Calculated properties

r2SCAN meta-GGA predicts that Pd (-2% (001) biaxial strain) has an atomic volume of 15 A^3/atom. Measurements on unstrained Pd (Fm-3m) find a volume of 14.75 Å³/atom (diffraction).
r2SCAN meta-GGA gives KLiAl2Te4 in I-4 an enthalpy of formation of -0.8 eV per atom.
r2SCAN meta-GGA gives Ca3Sn12(BO3)10 in P-1 a total magnetic moment per atom of 0.0 Bohr magnetons per atom.
r2SCAN meta-GGA gives Ru2TaTm in Fm-3m an enthalpy of formation of -0.5 eV per atom.
HSE06 hybrid DFT predicts that BeMgTe2 in I-42d has an enthalpy of formation of -0.7 eV per atom.
r²SCAN+U gives V2O3 in C2/m a calculated Eg of 0.0 eV. Experiment gives V2O3 (C2/c) a band gap of 0.6 eV (at an unstated temperature).
PBEsol, harmonic predicts that Ca4Pd7Ge6 in Im-3m (element: Pd) has a DFT-PBEsol per-axis ⟨u²⟩^(1/2) of Pd at T = 298 K of 0.085 Å.
r2SCAN meta-GGA predicts that NbZn in P4/mmm has a K0 of 157 GPa.
r²SCAN+rVV10 gives SrSe2C2N2 in C2/c a theoretical density of 3.50 g/cc, an energy relative to competing phases of 264 meV per atom and a cohesive energy Ec of 5.05 eV per atom.
r²SCAN+rVV10 predicts that NbCs2O3F in Amm2 has a theoretical density of 5.52 g/cc, an energy relative to competing phases of 55 meV per atom and a cohesive energy Ec of 5.30 eV per atom.
r2SCAN meta-GGA gives MgAg2Zn in Fm-3m an enthalpy of formation of -0.1 eV per atom.
r²SCAN, for the best-conducting or the mean polarisation gives Sn3AuSr in I4mm a lowest plasmon resonance energy (max-conductivity or avg. polarization) of 11.92 eV.
vdW-DF-cx predicts that cotunnite-type CaCl2 has an atomic volume of 22 A^3/atom. In the lab, CaCl2 (Pnnm) shows a volume of 28.09 Å³/atom (diffraction).
r2SCAN meta-GGA gives Ca5Sb2O2 in I4/mmm a me* of 0.21 m_e.
r²SCAN+rVV10 gives Cu3Sr2BaP3 in P-62m a theoretical density of 5.15 g/cc, an energy relative to competing phases of 24 meV per atom and a cohesive energy Ec of 4.16 eV per atom.
DFT (PBE) gives neutral Ga on the Al site (GaAl) (site 1 of 3) in AlGaN2 in P3m1 (48-atom host supercell, chemical potentials taken from the elemental phases) a formation energy of 1.9 eV.